Computed values

[r2SCAN meta-GGA] CuSc0.633Ga0.367O2 (R-3m), random alloy: ΔH_mix = 25.5 meV per atom, regular-solution coefficient of the mixing energy = 0.439 eV per shared site, D_calc = 5.16 g cm⁻³, deviation from Vegard's law, (V − V_Vegard)/V_Vegard = 0.1 %
[TM] orthorhombic Li2GeSe3 (Imm2), -1% equibiaxial strain in (001): theoretical min. direct gap = 0.872 eV
[vdW-DF-C09] tetragonal Ta2Ir (I4/mcm) (remark: doubtful: it includes the strain energy of another functional's geometry): heat of formation = -0.39 eV per atom
[r2SCAN meta-GGA] tetragonal V2FeRh (P4/mmm): ε′(633 nm) = -4.7, imaginary permittivity ε″ at 633 nm = 25
[r2SCAN shifted to the HSE06 gap] AcRhTeO6 (P312): zero-frequency electronic refractive index = 2.03, high-frequency dielectric constant = 4.10, index of refraction n for 589 nm light = 2.07, static electronic birefringence = 0.116, 589 nm birefringence = 0.136, V-number = 28
[HSE06+BSE] B2ClBr5 (Pm), at 8 GPa: EB of the lowest-lying direct exciton = 0.902 eV, n(589 nm) with excitonic effects = 2.251
[r2SCAN meta-GGA] orthorhombic Mn5Si (Amm2): shear modulus G = 68.5 GPa, elastic modulus (E) = 165 GPa, transverse contraction ratio = 0.21, D_calc = 6.35 g cm⁻³, bulk modulus (K) = 92.9 GPa, Ranganathan–Ostoja-Starzewski anisotropy index = 1.3
[r2SCAN meta-GGA] Ta0.78Y0.22O2.28 glass (remark: a learned potential made the glass): static dielectric constant = 20.2
[r2SCAN meta-GGA] orthorhombic NpTa3O10 (Fddd): net magnetic moment μ = 0.00 Bohr magnetons per atom
[r2SCAN meta-GGA] tetragonal Sm2InGe2 (P4/mbm): Eliashberg coupling constant λ = 0.54, Σλ_ν/λ for the three lowest phonon branches (ν = 1–3) = 20 %, superconducting critical temperature Tc in the absence of 4f moments = 1.2 K, anisotropic superconducting Tc neglecting 4f magnetic moments = 1.4 K, McMillan Tc neglecting 4f magnetic moments = 1.3 K, Tc (Allen-Dynes, no 4f moments) = 1.4 K
[r2SCAN meta-GGA] rhombohedral Hf8C4N (R-3m): bulk elastic modulus = 168 GPa
[HSE06 hybrid DFT] hexagonal SrCoSb (P63/mmc), constrained to the SrPdSb lattice (remark: doubtful): theoretical band gap = 0.26 eV
[r2SCAN meta-GGA] orthorhombic Y2PtGe6 (Cmce): mean Bader effective charge QB of Y = 1.69 e, mean Bader effective charge QB of Pt = -1.31 e, mean Bader effective charge QB of Ge = -0.34 e
[SCAN] Pb5SSe4 (R3m): theoretical min. direct gap = 1.491 eV
[HSE06 hybrid DFT] rhombohedral Li3Ce3USe8 (R-3m): theoretical band gap = 2.24 eV
[r2SCAN+rVV10 with HSE06 band edges] C19H13BrO3S (P-1), O vacancy, site 2i at 0.23 0.6 0.38, in equilibrium with the phases into which the crystal would decompose (remark: Its formation energy is below zero at every Fermi level, so either the crystal takes up this defect in bulk, or a competing phase that would limit it isn't listed): formation energy in the 0 charge state with the Fermi level at the valence band maximum = -0.20 eV
[RPBE] tetragonal zinc tin antimonide (ZnSnSb2) (I-42d): a = 6.464 Å, length of lattice vector c = 12.984 Å [experiment: a = 6.284, c = 12.556 Å (295 K, powder XRD)]
[HSE06 hybrid DFT] Tl3Cu3Ta2S8 (C2), Mg on Cu's site, site 4c at 0.13 0.25 0.68 (remark: further charges may be stable): charge-state transition level (1+/0) referenced to the VBM = 2.31 eV, charge-state transition level (1+/0) under the CBM = 0.30 eV, charge-state transition level (0/1-) referenced to the VBM = 2.60 eV, charge-state transition level (0/1-) under the CBM = 0.02 eV
[HSE06 + spin-orbit coupling] NaSr3Be3(BO3)3F4 (R3m), electrons: S at carrier concentration 1e+18 cm⁻³ and T = 600 K = -501 uV/K, S at carrier concentration 1e+19 cm⁻³ and T = 600 K = -305 uV/K, S at carrier concentration 1e+20 cm⁻³ and T = 600 K = -130 uV/K
[r2SCAN meta-GGA] cubic AgAuZnAl (F-43m): number of electrons in occupied 4d states per Ag atom = 9.8, band center ε_4d − EF of occupied Ag states = -6.04 eV, number of electrons in occupied 5d states per Au atom = 9.7, band center ε_5d − EF of occupied Au states = -5.83 eV, number of electrons in occupied 3d states per Zn atom = 10, band center ε_3d − EF of occupied Zn states = -8.26 eV
[r2SCAN meta-GGA] rhombohedral cesium bromate (CsBrO3) (R3m) (remark: signs depend on the cell's orientation): piezoelectric constant e15 = -0.22 C/m², piezoelectric constant e22 = 0.07 C/m², piezoelectric constant e31 = -0.13 C/m², piezoelectric constant e33 = -0.29 C/m²
[r2SCAN meta-GGA] tetragonal La2Pd3Zn4Al (P-4m2): shortest Pd–Zn bond length = 2.57 Å, shortest Zn–Al bond length = 2.58 Å, shortest La–Pd bond length = 3.20 Å
[r2SCAN meta-GGA] monoclinic KNa3MoO5 (C2/m): atomic volume = 14.5 Å³ per atom
[r2SCAN+rVV10] monoclinic C6H10N8O12Sr (C2/c): stiffness coefficient c46 = 1.8 GPa